In the lab, Ag2O (Pn-3m) shows a volume of 17.50 Å³/atom (diffraction).
Q: What does PBE give for anti-CdI2-type Ag2O?
A: The volume per atom is 15 Å3/atom.

Q: What does anisotropic Eliashberg theory in r2SCAN give for RbPtTl (P4/nmm)?
A: The T_c (anisotropic Eliashberg, r2SCAN) is 0.0 K.

Task: estimate the r2SCAN+rVV10 result for Rb2Ge2Se5 (C2/c).
Answer: magnetic moment per atom 0.0 μB per atom

Task: estimate the r2SCAN result for Tl8B2Se6BrCl (P1).
Answer: D_calc 6.95 g/cm3, energy above the lowest-energy combination of other phases 26 meV atom⁻¹ and cohesive energy per atom 3.13 eV atom⁻¹